Calculated properties

Calculations on Bi3SbO7 (P-1) with r2SCAN yield an electrons per atom (filled shells, Sb 5p) of 1.1, a band centre from the valence band top (filled shells, Sb 5p) of -4.96 eV, an electrons per atom (filled shells, O 2p) of 5.0 and a band centre from the valence band top (filled shells, O 2p) of -2.71 eV.
With r2SCAN+rVV10, we obtain for CsSnS3 (P-1) an elastic constant (C45) of 3.3 GPa, an elastic constant (C46) of -0.2 GPa and an elastic constant (C56) of 0.9 GPa.
Experiment gives Co2TiSn (Fm-3m) a formation enthalpy of -154 kJ/mol (powder, 298 K, high-temperature direct synthesis calorimetry). With rev-vdW-DF2, we obtain for Heusler Co2TiSn a formation energy of -0.38 eV/atom.
With r2SCAN, we obtain for (Zr,Ge)Ox-inserted amorphous SiO2/HfO2 (inserted cations: 75% Zr, 25% Ge) (remark: a learned potential made the glass) an added thickness of 2.65 Å and an energy per cation from its crystalline oxide of 0.347 eV.
With r2SCAN, we obtain for a defect pair of an O vacancy and a substitutional Cl impurity at the O site (V_O–Cl_O) in monoclinic zirconia (P21/c) a transition level above valence band (+3/+2) of 3.01 eV, a transition level above valence band (+2/+1) of 3.37 eV, a transition level above valence band (+1/0) of 3.93 eV, a transition level above valence band (0/-1) of 4.18 eV and a transition level above valence band (-1/-2) of 4.30 eV.
With PBEsol, we obtain for SrLaAgSe3 (C2/m) (remark: doubtful) a static dielectric constant of 16.7.
Calculations on TlPdTeO6 (P-31c) with r2SCAN yield a field gradient Vzz (Tl) of -5.87 ×10²¹ V/m², a field gradient's asymmetry (Tl) of 0.00, a field gradient Vzz (Te) of 3.37 ×10²¹ V/m², a field gradient's asymmetry (Te) of 0.00, a field gradient Vzz (O) of -14.3 ×10²¹ V/m² and a field gradient's asymmetry (O) of 0.18.
Calculations on amorphous AgSe9 with r2SCAN+rVV10 (remark: a learned potential made the glass) yield a density of 4.837 g/cm³, a Young's modulus of 17.256 GPa, a mean coordination of 2.540, a mean bond length of 2.478 Å and a formation energy of 0.086 eV/atom.